DFT results

DFT (r2SCAN) gives MgZnS2 (P3m1) an electronic permittivity of 4.55, an ionic permittivity of 3.01, a refractive index of 2.13, a birefringence of 0.018, a reflectance below the gap of 0.131 and an electronic polarisability of 10.9 Å³ per formula unit.
DFT (r2SCAN) gives HfZr5Al3 (P63/mcm) an interband ε2 (0.5 eV) of 28, an interband ε2 (0.75 eV) of 19, an interband ε2 (1 eV) of 26, an interband ε2 (1.25 eV) of 26, an interband ε2 (1.5 eV) of 24 and an interband ε2 (2 eV) of 21.
DFT (r2SCAN) predicts that VPt5Ge (P4/mmm, #123) has a plasma frequency of 3.76 eV, a rms Fermi velocity of 5.67 ×10⁵ m/s, a resistivity times mean free path of 21.4 ×10⁻¹⁶ Ω m², a lowest plasma frequency of 2.75 eV, a highest plasma frequency of 4.17 eV and a resistivity times mean free path along best axis of 16.8 ×10⁻¹⁶ Ω m².
DFT (r2SCAN) predicts that AcPaMoO6 (Pc, #7) has an electrons per atom (filled shells, Pa 5f) of 1.5, a band centre from the valence band top (filled shells, Pa 5f) of -3.68 eV, an electrons per atom (filled shells, Mo 4d) of 3.8, a band centre from the valence band top (filled shells, Mo 4d) of -3.73 eV, an electrons per atom (filled shells, O 2p) of 4.7 and a band centre from the valence band top (filled shells, O 2p) of -4.15 eV.
hybrid DFT (HSE06) predicts that Ni2P (I4/mcm, #140) (under 8 GPa) has a lowest optical phonon at the zone centre (negative if imaginary) of 16.07 cm⁻¹.
DFT (r2SCAN) gives Ca2AgZn4Si3 (P-4m2, #115) an energy of formation of -0.3 eV/atom.
DFT (r2SCAN) gives Cu2Zn3O4 (Pca2_1, #29) a net moment of 0.0 μB/atom.
DFT (r2SCAN) predicts that Cs2SiSeS2 (C2/m, #12) has a r2SCAN gap without the coupling of 3.18 eV.
r2SCAN with spin–orbit coupling gives electrons in Ca4PNSe (Cmcm, #63) a Seebeck coefficient at 900 K (doping 1e+18 per cm³) of -538 μV/K, a Seebeck coefficient at 900 K (doping 1e+19 per cm³) of -344 μV/K and a Seebeck coefficient at 900 K (doping 1e+20 per cm³) of -163 μV/K.
DFT (r2SCAN) predicts that Ru5Al4Si (P4/mmm, #123) has a width of hyperbolic range of 0.00 eV and a mean interband ε2 from 800 to 2500 nm of 5.1.
r2SCAN with HSE06 band edges predicts that Pd on C's site in C (Fd-3m) has a zero phonon line (electron capture at charge +1) of 2.83 eV, a relaxation energy (electron capture at charge +1) of 0.32 eV, a mean phonon energy (electron capture at charge +1) of 91 meV, a lower bound on the Huang Rhys factor (electron capture at charge +1) of 3.5, a classical barrier to nonradiative capture (electron capture at charge +1) of 5.00 eV and an emission peak if radiative (electron capture at charge +1) of 2.51 eV.
DFT (r2SCAN) predicts that Rb2LiBiF6 (Fm-3m) has a mean Bader basin volume (Rb) of 24.4 Å³, a mean Bader basin volume (Li) of 3.1 Å³, a mean Bader basin volume (Bi) of 16.5 Å³ and a mean Bader basin volume (F) of 15.7 Å³.
DFT (r2SCAN) gives Pd3B (10-10) (P6_322, #182) (terminated by 2 Pd, with Pd2B beneath) a work function of 4.5 eV.
DFT (r2SCAN) gives Cd5SSeTe3 (R3m, #160) (remark: without LO-TO splitting) a top optical phonon of 270 cm-1.
r2SCAN, from the Fermi surface predicts that MgGa4Al3 (P4/mmm) has a mean plasma frequency of 10.58 eV.
DFT (r2SCAN) predicts that Li3Cd2AuO6 (C2/m, #12) has a computed band gap of 1.9 eV.
DFT (r2SCAN) predicts that La8Ir3Pt2 (P-1, #2) (remark: metallic, and in good metals electrons carry most of the heat) has a bulk over shear modulus of 3.44, a longitudinal sound speed of 2.36 km/s, a transverse sound speed of 1.08 km/s, a mean sound speed of 1.22 km/s, a Debye temperature of 116 K and a minimum lattice thermal conductivity of 0.26 W/(m K).
DD-RSH-CAM gives a missing Cu atom in CuHgSeBr (Pmma, #51) (remark: further charges may be stable) a transition level above valence band (0/-1) of 1.13 eV and a transition level below conduction band (0/-1) of 1.42 eV.
DFT (r2SCAN) gives Ca2NiCuAs2 (P-6m2, #187) a states at the Fermi level of 0.38 per eV per atom.
DFT (r2SCAN) gives SnPbBiSbO4Cl2 (Amm2, #38) (superlattice, 1/1 stacking) a mean electron mass of 0.44 m_e.
DFT (r2SCAN) predicts that rocksalt CaO (NSP calculation) has a volume of 14 Å³/atom. When CaO (Fm-3m) is measured, the volume is 13.92 Å³/atom (298 K, diffraction).
DFT (r2SCAN) gives ZrCu2Zn (P63/mmc) a volume of 15 Å³/atom. When ZrCu2Zn (Fm-3m) is measured, the volume is 14.75 Å³/atom (diffraction).
DFT (r2SCAN) gives Mg5ZrPd4 (P4/mmm, #123) (remark: metallic, and in good metals electrons carry most of the heat) a bulk over shear modulus of 2.99, a longitudinal sound speed of 4.60 km/s, a transverse sound speed of 2.21 km/s, a mean sound speed of 2.49 km/s, a Debye temperature of 288 K and a minimum lattice thermal conductivity of 0.76 W/(m K).
DFT (r2SCAN) gives SmPtAl (Pnma, #62) a colour CIELAB (L*) of 77, a colour CIELAB (a*) of 2, a colour CIELAB (b*) of 2 and a colour CIELAB (C*) of 3.
DFT (PBEsol) predicts that Ta5Rh (P4/mmm, #123) has a lowest optical phonon at the zone centre (negative if imaginary) of 73.38 cm⁻¹, a resistivity from phonons at 300 K (in the basal plane) of 15.15 μΩ cm, a resistivity from phonons at 300 K (along c) of 34.12 μΩ cm, an electron-phonon coupling constant λ of 0.577 and an electrons' mean free path at 300 K of 5.546 nm.
DFT (r2SCAN) gives AcZn2VN4 (I-42m) an electron density of states mass of 1.1 m_e, an effective density of conduction states at 300 K of 2.9e+19 per cm³, a distance to the next conduction band of 0.74 eV, a hole mass of 0.75 m_e, a hole density of states mass of 1.4 m_e and an effective density of valence states at 300 K of 4e+19 per cm³.
DFT (r2SCAN) predicts that ZrTi3N4 (Pm-3m) (remark: metallic, and in good metals electrons carry most of the heat) has an electronic thermal conductivity by Wiedemann Franz at 300 K of 33 W/(m K), a bulk over shear modulus of 1.54, a longitudinal sound speed of 9.45 km/s, a transverse sound speed of 5.58 km/s, a mean sound speed of 6.18 km/s, a Debye temperature of 847 K and a minimum lattice thermal conductivity of 2.4 W/(m K).
DFT (r2SCAN) gives MgZnO2 (Cm) (+1.6% biaxial strain in the (001) plane, other dimensions held) (remark: doubtful) a hole mass (harmonic mean over directions) of 1.013 m_e.
r2SCAN+rVV10 gives 1L-arsenene on a NiSi2(111) electrode (remark: the sheet didn't stay whole) a unrelaxed work of separation of 1.124 J/m², a spacing of 2.547 Å, a work function of the contact of 4.563 eV and a change of vacuum level on adding the sheet of -0.184 eV.
HSEsol predicts that Cl substituting for F (site 3 of 3) in Pd2InF8 (C2/m) (1 in 24) has a density of states within about 0.4 eV of the Fermi level of 0.117 states/eV per atom.
DFT (r2SCAN) gives ErRu2Si2 (I4/mmm, #139) a permittivity at 633 nm (ε1) of 6.0 and a permittivity at 633 nm (ε2) of 15.
DFT (r2SCAN) predicts that La6Zn5Sn (Cmmm, #65) has a states at the Fermi level of 1.12 per eV per atom.